First-principles data

formula	symmetry	system	experiment	theory	result
cubic FeAgRb2Cl6	Fm-3m	-	-	r2SCAN+U+rVV10	field gradient Vzz (Fe) 0.089 ×10²¹ V/m²; field gradient's asymmetry (Fe) 0.00; field gradient Vzz (Cl) 14.1 ×10²¹ V/m²; field gradient's asymmetry (Cl) 0.00; quadrupole coupling size (Cl) 27.8 MHz; highest NQR line (Cl) 13.9 MHz
monoclinic Y2OS2	P21/c	yttrium interstitial	-	HSE06	transition level above valence band (+3/+2) 1.74 eV; transition level below conduction band (+3/+2) 1.84 eV; transition level above valence band (+2/+1) 2.60 eV; transition level below conduction band (+2/+1) 0.99 eV; transition level above valence band (+1/0) 2.97 eV; transition level below conduction band (+1/0) 0.61 eV
tetragonal thorium oxysulfide (ThOS)	P4/nmm	-	-	r²SCAN	electron Frohlich coupling 1.30; electron polaron binding 68 meV; electron polaron mass 0.65 m_e; hole Frohlich coupling 1.61; hole polaron binding 84 meV; hole polaron mass 1.1 m_e
rhombohedral YSc2S	R-3m	-	-	SevenNet-l3i5 (machine-learned potential)	bulk modulus 55 GPa
orthorhombic Al3Cu2NiZr2Sc	Amm2	-	-	r²SCAN	plasma frequency 3.01 eV; rms Fermi velocity 3.12 ×10⁵ m/s; resistivity times mean free path 17.9 ×10⁻¹⁶ Ω m²; lowest plasma frequency 2.62 eV; highest plasma frequency 3.52 eV; resistivity times mean free path along best axis 13.2 ×10⁻¹⁶ Ω m²
orthorhombic IrRhRuV	Pmmm	-	-	r²SCAN	states at the Fermi level per eV per atom of its element (V 3d) 0.53; states at the Fermi level per eV per atom of its element (Ru 4d) 1.04; states at the Fermi level per eV per atom of its element (Rh 4d) 0.56; states at the Fermi level per eV per atom of its element (Ir 5d) 0.55
C15 ZrFe2	Fd-3m	-	formation enthalpy -75 kJ/mol (at 298 K, from a review of thermodynamic studies)	PBE+D3	formation energy -0.3 eV per atom
Ni3P2S8	P-3m1	-	-	r2SCAN+rVV10	gap slope with pressure -9.2 meV/GPa; theoretical gap slope with log volume 0.21 eV; theoretical least direct gap slope with log volume -0.26 eV; hydrostatic bulk modulus 23.0 GPa